Computed values

Li2SiAs2 [Pna21] | hybrid DFT (HSE06) | computed min. direct gap: 2.11 eV
Be2Se4Si [I-4] | hybrid DFT (HSE06) | computed energy gap: 2.87 eV
CO2 [P-3m1] | r²SCAN+D4 | net magnetic moment μ: 0.00 μ_B/atom
IPSr2 [R-3m] | DFT (PBEsol) | GH: 19.50 GPa | aggregate Young's modulus Y (VRH): 48.55 GPa | C11: 63.68 GPa | C12: 18.00 GPa | C13: 19.12 GPa
Cu3Au-type Pt3Sn, pressure: 12 GPa | DFT (PBEsol) (remark: without LO-TO splitting) | highest Γ-point phonon frequency: 199 cm^-1
IrO4Ta [P21/c] | DFT (r2SCAN) (remark: doubtful) | harmonic mean of the directional hole effective masses: 1.187 m₀
cubic CdTe, (001) in-plane biaxial strain of +1% | SCAN | atomic volume: 34.7 Å³ per atom; vs expt.: unstrained CdTe (F-43m): volume = 34.01 Å³/atom (diffraction)
CGaMn2 MAX phase | DFT (PBE) | atomic volume: 11.1 Å³ per atom
CrF6Sr [C2/m] | r²SCAN+U | volumetric mass density: 4.21 g/cc | energy relative to competing phases: -62 meV atom⁻¹
CeCs2F6 [P-3m1] | hybrid DFT (HSE06) | computed energy gap: 5.46 eV
AsF3 [P63], species: H2O | r²SCAN+D4 | energy release (−ΔE) on reactive uptake of H2O: 0.70 eV per molecule | first-step gravimetric H2O capacity: 41.0 %
AsO8PSb2 [P21/m] | DD-r²SCANH with spin-orbit coupling | Eg^dir − Eg (DD-r2SCANH): 0.29 eV
K2BaGe4 [P3m1] | DFT (r2SCAN) | net magnetic moment μ: 0.00 μ_B/atom
Mg3Sb2 [P-3m1] | DFT (r2SCAN) | energy relative to competing phases: 21 meV atom⁻¹
cubic perovskite CdCsF3 | SevenNet-l3i5 (machine-learned potential) | atomic volume: 19.0 Å³ per atom
AlN3SiSr [P21] | DFT (r2SCAN) | net magnetic moment μ: 0.00 μ_B/atom
NiSi2 [Fm-3m], -0.75% uniaxial strain along [001] | DFT (r2SCAN) | phonon-limited basal-plane resistivity at 300 K: 11.44 μΩ·cm | phonon-limited resistivity along the c axis at 300 K: 11.88 μΩ·cm | EPC constant λ: 0.269 | electronic mean free path at T = 300 K: 14.17 nm; vs expt.: unstrained NiSi2 (Fm-3m): resistivity = 50 μΩ cm (295 K), resistivity = 50 μΩ cm
NaPd2 [P63/mmc] | DFT (r2SCAN) | atomic volume: 17.8 Å³ per atom
beta-cristobalite O2Si [I-42d] | PBEsol+D3 (remark: doubtful: it relaxed to a cell whose proportions differ from the given one's by over 8%) | harmonic mean of the directional hole effective masses: 5.046 m₀
F4NiPd [P-421m] | r²SCAN+U | volumetric mass density: 5.32 g/cc | energy relative to competing phases: 17 meV atom⁻¹
N3NbTi2 [Immm] | DFT (r2SCAN) | atomic volume: 9.9 Å³ per atom
SbTeI [Pnma] | r²SCAN+rVV10 | volumetric mass density: 5.86 g/cc | energy relative to competing phases: -26 meV atom⁻¹ | E_coh per atom: 2.51 eV atom⁻¹; vs expt.: density = 5.96 g/cm³ (298 K, X-ray)
N5Ti2VZr2 [R3m] | PET-OMat-S (machine-learned potential) | GH: 138.9 GPa | aggregate Young's modulus Y (VRH): 351.2 GPa | C11: 414.7 GPa | C12: 150.6 GPa | C13: 175.0 GPa | C33: 407.6 GPa
BiTeI [P63mc], sheet, 2 layers | r²SCAN+D3(BJ) | cleaving energy: 0.26 J m-2